Computed values

compound, symmetry, case, method, volume per atom [Å3/atom], experiment
Mg2GdAg, I4/mmm, at 4.5 GPa, PBEsol+U, 19.9, -
NbZr5C5, C2/m, [001] axis strained uniaxially by -0.75%, HSEsol, 13.4, -
pyrite-type RuO2, -, -, MACE-MPA-0 (machine-learned potential), 10.0, RuO2 (P42/mnm): volume = 10.45 Å³/atom (diffraction)
V2O3F3, P1, -, r²SCAN+U, 12.4, -